First-principles data

formula & space group & case & method & average volume per atom [A^3/atom] & experimental value \\
\hline
LaAuS2 & Pnnm & - & r²SCAN & 25.7 & - \\
Zr13Pd11Cu2Pb13 & R3 & - & r²SCAN & 22.0 & - \\
FePd6Pt5 & Immm & - & r²SCAN & 14.9 & - \\
HfZr2TiN & P4/mmm & - & r²SCAN & 17.5 & - \\
MgGa2Al3 & C2/m & - & r²SCAN & 17.4 & - \\
W2O3 & R-3c & - & vdW-DF3-opt1 & 10.6 & - \\
CaGa4O7 & Pmn21 & - & r²SCAN & 14.2 & CaGa4O7 (C2/c): volume = 13.36 Å³/atom (diffraction) \\
Mg2HgTe3 & Imm2 & - & r²SCAN & 34.3 & - \\
Li2BaS2 & P-3m1 & - & r2SCAN+D3(BJ) & 22.5 & - \\
YBi2SbTe6 & P2_1/m & - & r2SCAN+rVV10 & 34.7 & - \\
MnPd8 & I4/mmm & AFM, alternating (001) planes & HSE06 & 15.0 & - \\
CuTeSe & P2_13 & - & r2SCAN+rVV10 & 21.5 & - \\